With r²SCAN with HSE06 band edges, we obtain for nitrogen-site carbon in ZnBa3ON2 in P4/mmm a unpaired electrons (charge +1) of 2, a unpaired electrons (charge 0) of 1 and a unpaired electrons (charge -1) of 0.00. With r²SCAN+rVV10, we obtain for ordered Bi2Te2.5Se0.5 in C2/m a formation energy of -0.2 eV/atom. Calculations on La3Mn2Sb3O14 in R-3m with r²SCAN+U yield a magnetic moment of 0.0 μB/atom. With HSE06, we obtain for a (0001) slab of Cu3Pd3Cr (slab thickness of about 11 Å, indexed in the ordered cell, Cr atoms nearest the surface replaced with V) a magnetic moment of 0.5 μB/atom. Calculations on a sulfur vacancy defect in ordered Hg0.5Cd0.5S in Pna21 (Wyckoff site 4a, x = 0.08, y = 0.62, z = 0.63) with r²SCAN+rVV10 with HSE06 band edges (remark: further charges may be stable) yield a transition level above valence band (+2/0) of 0.68 eV and a transition level below conduction band (+2/0) of 0.64 eV. Calculations on ordered MnGa0.5Al0.5 in Pmmm with r²SCAN yield a nearest neighbours (Mn–Al) of 2.67 Å and a nearest neighbours (Mn–Ga) of 2.67 Å. Calculations on PdSb2O6 in P42/mnm (temp. 300 K) with r²SCAN yield a lattice thermal conductivity (a) of 25 W/(m K), a lattice thermal conductivity (b) of 25 W/(m K) and a lattice thermal conductivity (c) of 28 W/(m K). Experimentally, TiO2 (Pnma) has a density of 3.87 g/cm³ (TiO2-R (ramsdellite)) and a bulk modulus of 309 GPa (quasi-hydrostatic compression in a laser-heated diamond anvil cell). Experimentally, TiO2 (phase not stated) has a Young's modulus of 290 GPa (ceramic). Experimentally, TiO2 (rutile, P42/mnm) has a Poisson's ratio of 0.28. Experimentally, TiO2 (tetragonal) has a shear modulus of 113 GPa (polycrystal, 293 K). Calculations on ramsdellite titanium(IV) oxide in Pnma with r²SCAN yield a shear modulus of 59.8 GPa, a Young's modulus of 147 GPa, a Poisson ratio of 0.23, a density of 3.90 g/cm³, a hydrostatic bulk modulus of 81.0 GPa and a universal anisotropy index of 2.2. With an estimate of Ce³⁺'s light (r²SCAN+U ΔSCF and a learned potential's force constants), we obtain for HfCa6O8 in Fm-3m an estimated Stokes shift of Ce³⁺ of 0.29 eV and an estimated width of each of Ce³⁺'s two emission bands at 300 K of 225 meV. Calculations on BiLa5Te4 in I4/mmm with r²SCAN+rVV10 yield a states at the Fermi level of 0.61 per eV per atom. Measurements on unstrained ZnS (4-layer polytype, P63mc) find a volume of 19.81 Å³/atom (diffraction). With BEEF-vdW, we obtain for 4H-zinc monosulfide (uniaxial strain ∥ [0001]: +1%) a volume of 21 Å³/atom. Calculations on V3SrO7 (100) in Pnma (Sr-terminated, with 2 O, O and 2 V beneath) with r²SCAN+U yield a moment within spheres of topmost atoms (V) of 0.70 μB. Calculations on a defect pair of nitrogen in an interstitial position and hafnium-site titanium in monoclinic hafnium(IV) oxide in P21/c with PBE0 (remark: Ti_Hf–N_i(-3) can rearrange into a lower defect; Ti_Hf–N_i can rearrange into a lower defect; N_i(-3) can rearrange into a lower defect; the host may rearrange around N_i(-3); N_i can rearrange into a lower defect) yield a binding energy (positive if they attract) (Ti_Hf(0) + N_i(-3) → Ti_Hf–N_i(-3)) of 0.72 eV. Calculations on Ba2O5S (112) in I4/mcm with r²SCAN yield a surface energy of 0.2 J/m2. With r²SCAN, we obtain for PtAl4Si in P4/mmm a states at Fermi level with spin-orbit coupling of 0.24 per eV per atom and a cohesive energy with spin-orbit coupling of 4.53 eV/atom. Calculations on a neutral gallium-on-manganese antisite in AlGaMn in P42/mmc (24-atom supercell, elemental reference states) with r²SCAN yield a formation energy of 1.4 eV.